r2SCAN run on CaLaPtAg (Amm2) finished: cell volume per atom = 25.8 Å3/atom
PBEsol run on ordered Hf0.5Zr0.5Ge (R-3m) finished: cell volume per atom = 19.6 Å3/atom
LDA run on Sr2Mg2HfScAu4 (C222) finished: cell volume per atom = 22.9 Å3/atom
HSE06 run on Nb6MoZn (I4/mmm) finished: cell volume per atom = 17.1 Å3/atom
r2SCAN run on Zn0.933Mg0.067O (P63mc), random alloy finished: cell volume per atom = 11.8 Å3/atom
r2SCAN+rVV10 run on CuHg2GaSe4 (I-4) finished: cell volume per atom = 25.0 Å3/atom
HSE06 run on CaLa3Se4 (Cmmm) finished: cell volume per atom = 27.6 Å3/atom
PBEsol run on Ti2Ga (Cmcm) finished: cell volume per atom = 15.7 Å3/atom [expt.: Ti2Ga (P63/mmc): volume = 16.15 Å³/atom (diffraction)]
r2SCAN run on BaPt2SnSb (P2_1/m) finished: cell volume per atom = 24.4 Å3/atom
r2SCAN+U run on ZrMoO4 (I4_1/amd) finished: cell volume per atom = 10.5 Å3/atom
r2SCAN+U run on Am2VO4 (I4/mmm) finished: cell volume per atom = 13.1 Å3/atom
r2SCAN run on ordered Ga0.2Al0.8Sb0.4As0.6 (R3m) finished: cell volume per atom = 25.4 Å3/atom